formula; symmetry; system; theory; remark; result; experimental value
PtCd2Ga; P63/mmc; -; DFT (r2SCAN); -; "real part of the relative permittivity at 633 nm 4.5; ε″(633 nm) 24"; -
RhSi (110) on tetragonal BaTiO3 (110); -; -; r2SCAN+rVV10; this method failed a lab check: work of separation; ideal work of separation (W_sep) 1.22 J/m^2; -
monolayer ZrNCl on Nb2CS2; -; -; r2SCAN+rVV10 with HSE06 band edges; this method failed a lab check: a barrier's change between two contacts, against spectra; "electron Schottky barrier 1.061 eV; hole Schottky barrier 1.82 eV"; -
MoWNbTa; F-43m; -; DFT-PBEsol; -; "frequency of the lowest Γ-point optical mode (negative values denote imaginary frequencies) 174.5 cm-1; electron-phonon coupling strength λ 0.255; electronic mean free path at room temperature 16.86 nm"; -
AuCa6N3; P21/m; -; DFT (r2SCAN); -; "plasma frequency 1.67 eV; Fermi-surface rms average of v_F 2.62 ×10⁵ m/s; ρλ 50.9 ×10⁻¹⁶ Ω m²; lowest Drude plasma frequency 0.32 eV; largest principal plasma frequency 2.75 eV; electrical resistivity times electron mean free path (ρ·λ) for transport along the best axis 19.4 ×10⁻¹⁶ Ω m²"; -
monoclinic hafnium oxide; P21/c; F at the O position adjacent to N at the O position (F(O)–N(O)); PBE0; -; "(+3/+5) thermodynamic transition level above the valence band edge 1.43 eV; (0/+3) thermodynamic transition level above the valence band edge 1.87 eV; (-1/0) thermodynamic transition level above the valence band edge 6.07 eV"; -
PdBa6Se5; C2/m; -; hybrid DFT (HSE06); -; "optical dielectric constant 5.39; refraction index 2.32; optical anisotropy Δn 0.003; reflectance in the transparent region below the gap 0.158; clamped-ion polarisability 60.7 Å³ per formula unit"; -
Ga8C; C2; -; DFT (r2SCAN); -; "ρ_calc 5.75 g cm⁻³; formation energy with respect to competing phases 33 meV per atom"; -
manganese (Mn); Cmcm; -; DFT (r2SCAN); -; "logarithmic volume derivative of the magnetic moment 0.65; B 70.7 GPa"; Mn (α, I-43m): bulk modulus = 120 GPa
TaLiNa2S4; P-42m; -; r2SCAN+rVV10; -; "magnitude of e²qQ/h at the Li site 0.039 MHz; highest nuclear quadrupole resonance frequency of lithium 0.019 MHz; EFG tensor eigenvalue V_zz for Ta -4.49 ×10²¹ V/m²; tantalum electric field gradient (EFG) asymmetry parameter 0.00; magnitude of e²qQ/h at the Ta site 345 MHz; highest nuclear quadrupole resonance frequency of tantalum 73.8 MHz"; -
lithium trihydrogen selenite (Li(H2SeO3)(HSeO3)); Pc; -; r2SCAN+rVV10; -; formation energy per atom -1.14 eV atom⁻¹; formation enthalpy = -1371.7 kJ/mol, or -1.1847 eV/atom (single crystal, 298.15 K, solution calorimetry)
Co4NbLa; F-43m; -; r2SCAN+rVV10; -; average DOS within approximately ±0.2 eV of the Fermi level 1.270 states/eV per atom; -
BaCoF5; P212121; -; r2SCAN+U; -; "Néel temperature T_N 19 K; molecular-field ordering temperature 108 K; Curie–Weiss temperature -111 K"; -
Hf3TiO8; I-42m; -; DFT (r2SCAN); elastically unstable; "elastic constant C11 412 GPa; elastic constant C12 193 GPa; elastic constant C13 101 GPa; elastic constant C33 328 GPa; elastic constant C44 8.5 GPa; elastic constant C66 -5.4 GPa"; -
SmCdGa; P-62m; -; DFT (r2SCAN); 4f levels left out; calculated bandgap energy 0.00 eV; -
NiGe on an AlGaAs2 (110) substrate; -; -; r2SCAN with HSE06 band edges; "this method failed a lab check: a barrier's change between two contacts on one III–V crystal; this method failed a lab check: a barrier's change between two nitrides or other such compounds on Si or Ge"; "electron Schottky barrier 0.878 eV; hole Schottky barrier 0.861 eV"; -
r-BN; R3m; -; r2SCAN+rVV10; -; cell volume per atom 8.8 Å^3/atom; BN (F-43m): volume = 5.91 Å³/atom (diffraction)
Sn (100)/N-terminated Ti3AlN (001); -; -; r2SCAN+rVV10; this method failed its lab check; "separation work 1.96 J/m^2; W_ad (capped at 2γ_metal) 1.19 J/m^2; θ_c 0 deg"; -
β-Zn2BaAs2(001); I4/mmm; top layer a half layer of Ba, then As; DFT (r2SCAN); -; γ_surf 0.53 J/m^2; -
barite-type barium tetrafluoroberyllate; -; holes; r2SCAN+SOC; The holes are so heavy that they may hop rather than move in bands, which the calculation assumes; "thermopower at 600 K for a doping level of 1e+18 cm⁻³ 904 uV/K; thermopower at 600 K for a doping level of 1e+19 cm⁻³ 705 uV/K; thermopower at 600 K for a doping level of 1e+20 cm⁻³ 507 uV/K; thermopower at 600 K for a doping level of 1e+21 cm⁻³ 309 uV/K"; -
RhTe (10-11) on As2Se3 (010); -; -; r2SCAN+rVV10; -; closest atomic contact across the interface 2.34 Å; -
Ag (111)/Sn-terminated CaSnO3 (010); -; -; r2SCAN+rVV10 with HSE06 band edges; -; electron Schottky barrier 1.33 eV; -
α-UH2O4; -; +3% biaxial strain in the (100) plane, other dimensions held; DSH; -; calculated minimum direct energy gap 6.203 eV; -
CsNdS2; R-3m; -; hybrid DFT (HSE06); 4f levels left out; calculated E_g (direct) 3.42 eV; -